Calculated properties

crystal  symmetry  system  method  remark  result  lab value
cubic NbN(210) slab  -  -  DFT (r2SCAN)  perhaps lowered by a distortion  E_surf 1.71 J/m^2  -
Sc2GeO5  C2/c  -  DFT-PBEsol  -  cell volume per atom 12.6 Å3/atom  volume = 12.69 Å³/atom (diffraction)
Nb6AlSb  Pm-3  -  DFT (r2SCAN)  -  occupation n_4d per Nb atom 4.3; E_F-referenced center of mass of the occupied Nb 4d partial DOS -1.80 eV; occupation n_3p per Al atom 2.2; E_F-referenced center of mass of the occupied Al 3p partial DOS -2.31 eV; occupation n_5s per Sb atom 1.3; E_F-referenced center of mass of the occupied Sb 5s partial DOS -10.67 eV  -
amorphous HfO2–largely disordered HfNi interface, with 4.5 interfacial O atoms per nm²  -  -  DFT (r2SCAN)  a learned potential made the glass  Φ_m,vac (separated metal slab) 4.163 eV  -
MgLa2Co2  P4/mbm  (100) surface, 10.9 Å film  hybrid DFT (HSE06)  -  D(E) averaged from about 0.2 eV below to about 0.2 eV above E_F 0.528 states/eV per atom  -
BeY3CrS7  P63  P(S) (site 2 of 3), 1/14 substitution  TASK  not the ground state  total magnetic moment per cell 5 Bohr magnetons; maximum local spin moment 3.228 Bohr magnetons  -
SrYAgTe2S  Cmcm  -  r2SCAN+rVV10  -  calculated minimum direct band gap 1.60 eV; calculated fundamental gap including spin–orbit effects 1.03 eV  -
ZrTaV6  Amm2  -  hybrid DFT (HSE06)  -  cell volume per atom 15.1 Å3/atom  -
AgAl  P-6m2  -  DFT (r2SCAN)  -  unscreened free-carrier plasma energy ħω_p 6.73 eV; lowest plasmon energy 12.59 eV; LSPR quality factor −ε′/ε″ (λ = 633 nm) 0.42; solar absorptance at zero transmittance 27 %; visible light transmission (VLT) through a 10 nm film 11 %; spectral width of the hyperbolic regime 0.00 eV  -
amorphous Ta50Zr30Te20 oxide  -  -  r2SCAN with HSE06's shift  a learned potential made the glass  calculated optical band gap (Tauc) 4.383 eV; RI at 633 nm 2.116  -
MgIn3Sn3  R-3  -  DFT (r2SCAN)  -  volume-normalised absorption cross-section of a small spherical particle in water over 400–700 nm 4.0 μm²/μm³; volume-normalised absorption cross-section of a small spherical particle in water over 700–1350 nm 1.1 μm²/μm³  -
SnMoO4  I41md  absolute temperature 600 K  DFT (r2SCAN)  -  100 × F_cubic/F_harmonic at classical thermal displacements 20; four-phonon scattering as a percentage of all scattering of heat-carrying phonons 5; 100 × κ_C/(κ_P + κ_C) 5  -
cubic Sc2O3  Ia-3  interstitial H next to interstitial H  hybrid DFT (HSE06)  -  binding energy E_b for Fermi level at the host's own trapped hole's level (positive if bound) -0.21 eV; binding energy E_b for E_F at midgap (positive if bound) -0.21 eV; binding energy E_b for E_F at the CBM (positive if bound) -0.11 eV; binding energy E_b for neutral defects (positive if bound) 3.69 eV  -
zincite (ZnO)  -  N(O)  hybrid DFT (HSE06)  the host may rearrange around N_O(+3); shallow levels aren't counted  highest charge state in which the defect is stable 3 e  -
Ta2WRu  Fm-3m  -  DFT (r2SCAN)  metallic, and in good metals electrons carry most of the heat  bulk/shear modulus ratio 2.07; longitudinal sound velocity 5.16 km/s; transverse acoustic velocity 2.80 km/s; average sound speed v_avg 3.12 km/s; Debye temperature θ_D 367 K; amorphous limit of the lattice thermal conductivity 0.93 W m⁻¹ K⁻¹  -
Ba3IrO5  Immm  -  MACE-MPA-0 (machine-learned potential)  -  G_H 35.41 GPa; VRH-averaged elastic modulus E 94.09 GPa; polycrystalline Poisson's ratio ν (Hill average) 0.328; longitudinal sound velocity v_l (polycrystalline) 4.362 km/s; speed of sound (shear waves, polycrystal) 2.205 km/s; elastic-constant Debye temperature T_D 284.4 K  -
CdTe (110) [F-43m] on InI (010) [Cmcm]  -  -  r2SCAN+rVV10 with HSE06 band edges  -  valence band discontinuity ΔE_v (positive if higher in CdTe) -0.298 eV; conduction band discontinuity ΔE_c (positive if higher in CdTe) -0.423 eV  -
FeSnPb  Ima2  (001)-layered antiferromagnetic order  hybrid DFT (HSE06)  -  cell volume per atom 21.9 Å3/atom  -
TiWSi2C4  P3m1  -  DFT-PBEsol  -  D(E) averaged from about 0.2 eV below to about 0.2 eV above E_F 0.382 states/eV per atom; G_H 74.13 GPa; VRH-averaged elastic modulus E 198.9 GPa; elastic constant C11 347.2 GPa; elastic constant C12 122.1 GPa; elastic constant C13 140.9 GPa  -
Sn2Te5  C2/m  -  hybrid DFT (HSE06)  -  calculated minimum direct band gap 0.95 eV  -
Cu3Ag4  I4/mmm  -  DFT (r2SCAN)  -  shear modulus 33.0 GPa; modulus of elasticity in tension 90.7 GPa; negative ratio of transverse to axial strain 0.37; theoretical density 9.98 g/cc; bulk modulus under hydrostatic loading 120 GPa; universal anisotropy index A^U 2.5  -
CuMg3O4  Cmmm  neutral V(O), 4h site at (0.27, 0, 0.5), O-rich conditions  DFT (r2SCAN)  -  ΔE_f 4.29 eV  -
Ag14AuGa  Amm2  -  DFT (r2SCAN)  -  occupation n_4p per Ga atom 2.7; E_F-referenced center of mass of the occupied Ga 4p partial DOS -3.46 eV  -
Bi3InS6  R3m  -  HSE06+SOC  -  undoped electrical conductivity over relaxation time along the a axis at 600 K 0.0020 ×10¹⁸ per Ω m s; undoped electrical conductivity over relaxation time along the a axis at 900 K 0.050 ×10¹⁸ per Ω m s  -